First-principles data

crystal; space group; case; functional; result; measured
K2MgH4; I4/mmm, #139; -; r²SCAN; "density ρ 1.62 g cm⁻³; ΔE vs. competing phases -6 meV atom⁻¹"; -
TiN: the TiN(001) surface with 2 Cl and 1 H added, and 1 Ti removed, structure 73894f; -; -; PBEsol; energy relative to the starting structure -0.03 eV; -
BN; F-43m; +3% biaxial strain in the (110) plane, other dimensions held; GGA-PBEsol; conduction-band effective mass 0.39 mₑ; -
BeV2O6; C2, #5; -; r²SCAN+rVV10; largest Brillouin scattering figure of merit n⁷p²/ρv 1566.2 10⁻⁹ m² s/kg; -
Zn2STe; P3m1, #156; -3% biaxial strain in the (0001) plane; HSE06@PBE; computed minimum vertical band gap 0.978 eV; -
TlCr(SO4)2; C2/m; -; r²SCAN+U; formation energy from the elements -1.73 eV atom⁻¹; -
aluminum sulfide; R-3c, #167; -; GGA-PBEsol; "stiffness matrix element C13 58.07 GPa; stiffness matrix element C33 185.5 GPa; stiffness matrix element C44 51.86 GPa; VRH Poisson's ratio 0.269; polycrystalline longitudinal sound velocity 7.800 km/s; aggregate shear-wave velocity V_S 4.386 km/s"; -
Sn(SO4)I2; P4/nmm, #129; -; r²SCAN+rVV10; net magnetic moment μ 0.00 Bohr magnetons per atom; -
CaMnF5; C2/c, #15; -; r²SCAN+U; net magnetic moment μ 0.00 Bohr magnetons per atom; -
NbAlC; P4/nmm, #129; -; r²SCAN; "density of electronic states g(E) within roughly 0.2 eV on either side of the Fermi level 0.449 states/eV per atom; Drude plasma energy ħω_p averaged over directions 6.206 eV; intraband plasma frequency ω_p (E ∥ ab) 6.783 eV; Drude plasma frequency for light polarized along c 4.851 eV; product of resistivity and electron mean free path, averaged over directions 9.081 10⁻¹⁶ Ω m²; basal-plane ρλ 7.768 10⁻¹⁶ Ω m²"; -
Na5NiO4; Pmmn, #59; -; r²SCAN; V/N 13.9 Å³ per atom; Na5NiO4 (Pbca): volume = 13.64 Å³/atom (diffraction)
CAS2; P2_1, #4; -; r²SCAN; "density ρ 2.78 g cm⁻³; ΔE vs. competing phases 59 meV atom⁻¹; crystal binding energy relative to isolated atoms 6.37 eV atom⁻¹"; density = 2.7 g/cm³ (svyatoslavite, monoclinic)
TiMoGe4; P4/mmm, #123; -; GGA-PBEsol; resistivity ρ at 300 K 20.4 micro-ohm cm; -
Li2Mg(CO3)2; P-1; -; r²SCAN+rVV10; "density ρ 2.60 g cm⁻³; ΔE vs. competing phases 13 meV atom⁻¹; crystal binding energy relative to isolated atoms 5.55 eV atom⁻¹"; -
lead selenide; R3m, #160; -; GGA-PBE; "density ρ 6.47 g cm⁻³; ΔE vs. competing phases 98 meV atom⁻¹; crystal binding energy relative to isolated atoms 3.25 eV atom⁻¹"; "PbSe (Fm-3m): cohesive energy = 523 kJ/mol (heats of formation); PbSe (clausthalite, Fm-3m): density = 8.1 g/cm³ (288 K)"
VOs2; I4/mmm, #139; -; GGA-PBE; net magnetic moment μ 0.00 Bohr magnetons per atom; -